At the r2SCAN meta-GGA level, AgZn2AlSe4 (I-42m) shows an optical dielectric constant calculated with r2SCAN of 6.34. At the r2SCAN meta-GGA level, lanthanum magnesium titanate (P21/c, no. 14) shows an optical dielectric constant calculated with r2SCAN of 4.81. At the r2SCAN meta-GGA level, Ga2TiO5 (Cmcm) shows an optical dielectric constant calculated with r2SCAN of 4.39. At the r2SCAN meta-GGA level, Sc2WO6 (P321) shows an optical dielectric constant calculated with r2SCAN of 4.89. At the r2SCAN meta-GGA level, GeCN3H6I3 (P21/c) shows an optical dielectric constant calculated with r2SCAN of 3.91. At the r2SCAN meta-GGA level, Ga4CdON4 (R3m, no. 160) shows an optical dielectric constant calculated with r2SCAN of 5.63. According to r2SCAN meta-GGA, the strontium copper scandium telluride SrCuScTe3 (Cmcm, no. 63) has an optical dielectric constant calculated with r2SCAN of 9.70. At the r2SCAN meta-GGA level, VO2F (P21/c) shows an optical dielectric constant calculated with r2SCAN of 4.04. At the r2SCAN meta-GGA level, In2SiTe6 (C2/c, no. 15) shows an optical dielectric constant calculated with r2SCAN of 10.40. According to r2SCAN meta-GGA, calcium scandium oxide (Pnma, no. 62) has an optical dielectric constant calculated with r2SCAN of 4.21. At the r2SCAN meta-GGA level, chalcopyrite magnesium germanium diarsenide shows an optical dielectric constant calculated with r2SCAN of 9.93. Experiment gives ScN (Fm-3m) an electronic permittivity of 8.3 (film, spectroscopic ellipsometry). According to r2SCAN meta-GGA, rock-salt scandium(III) nitride has an optical dielectric constant calculated with r2SCAN of 10.24. As measured, BeTe (F-43m) has an electronic permittivity of 6.9. According to r2SCAN meta-GGA, beryllium telluride (F-43m, no. 216) has an optical dielectric constant calculated with r2SCAN of 6.89. At the r2SCAN meta-GGA level, In2TeSe (P-6m2) shows an optical dielectric constant calculated with r2SCAN of 8.44.